Simulation summary

Q: What does PBEsol+DMFT give for Hf₂Ir₂Co₂ZnIn (P4̄m2)?
A: The electronic heat capacity coefficient γ is 34.184 mJ/(mol K²).

Q: What does r2SCAN give for rhombohedral Cr2S3 (R-3)?
A: The vibrational entropy (50 K) is 5.0 J/(mol K), the vibrational entropy (100 K) is 25.0 J/(mol K), the vibrational entropy (200 K) is 75.5 J/(mol K), the vibrational entropy (298 K) is 116.5 J/(mol K), the vibrational entropy (600 K) is 197.5 J/(mol K) and the vibrational entropy (1000 K) is 259.5 J/(mol K).

Q: What does r2SCAN+rVV10 give for Tl₄Br₃F₂ (C2/m)?
A: The energy above hull is 70 meV/atom, the cohesive energy is 2.99 eV/atom, the states at Fermi level is 0.42 per eV per atom, the unenhanced Sommerfeld coefficient is 8.91 mJ/(mol K²), the density is 7.35 g/cm³ and the formation energy with spin-orbit coupling is -1.181 eV/atom.

Q: What does r2SCAN give for Cu2NiSe3 (Cc)?
A: The energy above hull is 55 meV/atom, the cohesive energy is 3.56 eV/atom, the states at Fermi level is 0.63 per eV per atom, the unenhanced Sommerfeld coefficient is 8.94 mJ/(mol K²) and the density is 5.90 g/cm³.

Q: What does r2SCAN give for YSc2Ag2 (Cmcm)?
A: The energy above hull is 47 meV/atom, the cohesive energy is 3.78 eV/atom, the states at Fermi level is 1.02 per eV per atom, the unenhanced Sommerfeld coefficient is 12.00 mJ/(mol K²) and the density is 5.82 g/cm³.

Q: What does r2SCAN, harmonic, at constant volume give for lanthanum monosilicide (LaSi) (Cmcm)?
A: The harmonic heat capacity at 298 K by r2SCAN is 46.8 J/(mol K).

Q: What does r2SCAN give for B₄As₃P (Cm)?
A: The mean linear thermal expansion coefficient at 300 K is 3.579 10⁻⁶/K, the mean Grüneisen parameter at 300 K is 0.773, the heat capacity at constant pressure at 300 K is 131.76 J/(mol K) and the entropy at 298.15 K is 111.92 J/(mol K).

Task: estimate the r2SCAN result for La3Ni8In (R3m).
Answer: energy above hull 65 meV/atom, cohesive energy 4.55 eV/atom, states at Fermi level 0.59 per eV per atom, unenhanced Sommerfeld coefficient 16.7 mJ/(mol K²) and density 8.83 g/cm³

Q: What does r2SCAN give for Sr2Cu3AgAs4 (P-4m2)?
A: The energy above hull is 16 meV/atom, the cohesive energy is 3.55 eV/atom, the states at Fermi level is 0.37 per eV per atom, the unenhanced Sommerfeld coefficient is 8.7 mJ/(mol K²) and the density is 6.60 g/cm³.

In the lab, Nd2WO6 (C2/c) shows a standard entropy of 221 J/(mol K).
Task: estimate the r2SCAN result for neodymium oxytungstate (Nd2WO6) (P2₁2₁2₁).
Answer: vibrational entropy (50 K) 17.1 J/(mol K), vibrational entropy (100 K) 55.8 J/(mol K), vibrational entropy (200 K) 132.3 J/(mol K), vibrational entropy (298 K) 195.3 J/(mol K), vibrational entropy (600 K) 331.2 J/(mol K) and vibrational entropy (1000 K) 440.1 J/(mol K)

Q: What does r2SCAN+rVV10 give for amorphous 57.1SiO₂·37CaO·5.8La₂O₃ (remark: a learned potential made the glass)?
A: The vibrational entropy at 300 K is 2.10 k_B per atom and the zero-point energy is 85.3 meV/atom.

Q: What does r2SCAN give for La2CoPt3Ge4 (P-4m2)?
A: The energy above hull is 1 meV/atom, the cohesive energy is 5.44 eV/atom, the states at Fermi level is 0.45 per eV per atom, the unenhanced Sommerfeld coefficient is 10.5 mJ/(mol K²), the density is 10.56 g/cm³ and the formation energy with spin-orbit coupling is -0.917 eV/atom.

Task: estimate the r2SCAN, harmonic result for Na2GeO3 (Cmc21).
Answer: ratio of the lowest phonon gap's upper edge to its lower (1 if there is no gap) by r2SCAN 1.08, zero-point energy by r2SCAN 62.8 meV per atom and vibrational entropy at 298 K by r2SCAN 127.8 J/(mol K)

When PbBr2 (Pnma) is measured, the heat capacity is 80.1 J/(mol K) (298.15 K, evaluated compilation) and the standard entropy is 161.5 J/(mol K) (298.15 K, evaluated compilation).
Q: What does PBEsol give for cotunnite-type lead bromide (PbBr2) (Pnma)?
A: The lowest optical phonon at the zone centre (negative if imaginary) is 16.22 cm⁻¹, the mean linear thermal expansion coefficient at 300 K is 27.04 10⁻⁶/K, the mean Grüneisen parameter at 300 K is 1.327, the heat capacity at constant pressure at 300 K is 76.14 J/(mol K) and the entropy at 298.15 K is 156.51 J/(mol K).

Q: What does PBEsol+DMFT give for VGe2 (P6222)?
A: The electronic heat capacity coefficient γ is 8.187 mJ/(mol K²).

Q: What does r2SCAN give for SrGd₂O₄ (Pnma)?
A: The density at 300 K is 7.21 g/cm³, the static bulk modulus is 101 GPa, the bulk modulus at 0 K is 101 GPa, the bulk modulus at 300 K is 101 GPa, the heat capacity at constant pressure at 300 K is 152.6 J/(mol K) and the specific heat at 300 K is 0.327 J/(g K).

Task: estimate the PBEsol+DMFT result for CaPd₂AsP₃ (Imm2) ((001) biaxial strain, ε = -1.2%).
Answer: electronic heat capacity coefficient γ 1.540 mJ/(mol K²)

Q: What does r2SCAN give for Sc₅Zr₄Ag (P4/mmm)?
A: The energy above hull is 55 meV/atom, the cohesive energy is 4.59 eV/atom, the states at Fermi level is 1.06 per eV per atom, the unenhanced Sommerfeld coefficient is 24.9 mJ/(mol K²) and the density is 5.04 g/cm³.

Task: estimate the PBEsol+DMFT result for Ru₂Co₂Cu₂AlGa (P4mm) (2:2 superlattice).
Answer: electronic heat capacity coefficient γ 40.928 mJ/(mol K²)

Task: estimate the r2SCAN result for Nb₄MoRh₅ (Pmmm).
Answer: energy above hull 44 meV/atom, cohesive energy 6.26 eV/atom, states at Fermi level 0.81 per eV per atom, unenhanced Sommerfeld coefficient 19.0 mJ/(mol K²) and density 10.59 g/cm³

Task: estimate the r2SCAN result for TmCd2 (P6/mmm).
Answer: energy above hull 0.0 meV/atom, states at Fermi level 0.61 per eV per atom, unenhanced Sommerfeld coefficient 4.29 mJ/(mol K²) and density 9.33 g/cm³

Task: estimate the r2SCAN result for Co₂ZnGa₂ (P4/mbm).
Answer: energy above hull 93 meV/atom, cohesive energy 3.39 eV/atom, states at Fermi level 0.25 per eV per atom, unenhanced Sommerfeld coefficient 2.90 mJ/(mol K²) and density 8.30 g/cm³

Task: estimate the PBEsol+DMFT result for ZrPd2In (P4/mmm).
Answer: electronic heat capacity coefficient γ 5.808 mJ/(mol K²)

Q: What does r2SCAN give for VFeNiSi (F4̄3m)?
A: The energy above hull is 113 meV/atom, the cohesive energy is 5.02 eV/atom, the states at Fermi level is 0.62 per eV per atom, the unenhanced Sommerfeld coefficient is 5.84 mJ/(mol K²) and the density is 7.06 g/cm³.

Q: What does r2SCAN, harmonic give for SrPdAl6 (P4/mmm)?
A: The ratio of the lowest phonon gap's upper edge to its lower (1 if there is no gap) by r2SCAN is 1.06, the zero-point energy by r2SCAN is 39.7 meV per atom and the vibrational entropy at 298 K by r2SCAN is 224.0 J/(mol K).

Q: What does r2SCAN+rVV10 give for K(NH₃)₂S (C2/c)?
A: The energy above hull is 53 meV/atom, the cohesive energy is 3.23 eV/atom, the states at Fermi level is 0.00 per eV per atom, the unenhanced Sommerfeld coefficient is 0.0 mJ/(mol K²) and the density is 1.55 g/cm³.

Task: estimate the r2SCAN+U result for MnGaNbO₆ (P4₂nm).
Answer: isochoric heat capacity (50 K) 14.4 J/(mol K), isochoric heat capacity (100 K) 54.0 J/(mol K), isochoric heat capacity (200 K) 124.2 J/(mol K), isochoric heat capacity (298 K) 163.8 J/(mol K), isochoric heat capacity (600 K) 205.2 J/(mol K) and isochoric heat capacity (1000 K) 216.9 J/(mol K)

Task: estimate the r2SCAN result for YFe2AsN (Cmcm).
Answer: energy above hull 27 meV/atom, cohesive energy 5.02 eV/atom, states at Fermi level 0.27 per eV per atom, unenhanced Sommerfeld coefficient 3.15 mJ/(mol K²) and density 6.83 g/cm³

Q: What does PBEsol+DMFT give for Cu₄Se₃ (I4₁/amd)?
A: The electronic heat capacity coefficient γ is 10.745 mJ/(mol K²).

When ScRuSi (Pnma) is measured, the Sommerfeld coefficient is 12.09 mJ/(mol K²) (from 1.8 to 6 K, from the heat capacity, on a polycrystal).
Task: estimate the r2SCAN result for ScRuSi (P6̄2m).
Answer: energy above hull 0.0 meV/atom, cohesive energy 5.97 eV/atom, states at Fermi level 0.21 per eV per atom, unenhanced Sommerfeld coefficient 1.50 mJ/(mol K²) and density 6.28 g/cm³

Q: What does r2SCAN give for BaScCo4P4 (P4/mmm)?
A: The energy above hull is 22 meV/atom, the cohesive energy is 4.76 eV/atom, the states at Fermi level is 0.45 per eV per atom, the unenhanced Sommerfeld coefficient is 10.5 mJ/(mol K²) and the density is 5.91 g/cm³.

Q: What does PBEsol+DMFT give for V₆Zn₂N (P4/mmm)?
A: The electronic heat capacity coefficient γ is 27.162 mJ/(mol K²).